Simulation summary

BiSiTe3 in P-31m by G0W0 with spin-orbit coupling => theoretical band gap 0.62 eV [observed: BiSiTe3 (R-3): band gap 0.25 eV (infrared absorption edge)]
lithium nickel fluoride Li5NiF8 in Cmmm by HSE06 => theoretical band gap 3.30 eV
calcium aluminum nitride Ca3Al3N5 in P-1 by DD-RSH-CAM => theoretical band gap 4.37 eV
sodium iron oxide Na2FeO2 in P-3m1 by TASK (remark: not the ground state) => theoretical band gap 0.00 eV
HT-CuCN, in the AgCN lattice by r2SCAN+D3(BJ) => theoretical band gap 2.73 eV
K4MnGa3O8(OH)4 in P-4 by r2SCAN => theoretical band gap 0.84 eV
Sn6Ge7Te10S3 in R3 by HSE06 => theoretical band gap 0.81 eV
Fr-Zn-Bi compound FrZnBi in P-6m2 by HSE06 => theoretical band gap 0.00 eV
barium bismuth oxide Ba2BiO4 in I4/mmm by r2SCAN => theoretical band gap 0.00 eV
calcium scandium oxide CaSc2O4 in Fd-3m by HSE06 => theoretical band gap 5.57 eV
HfSiO4 in F-43m by DSH => theoretical band gap 9.41 eV [observed: HfSiO4 (amorphous): band gap 6.0 eV]
CsYCl2Br2 in R3m by GW (G₀W₀@PBE) => theoretical band gap 6.41 eV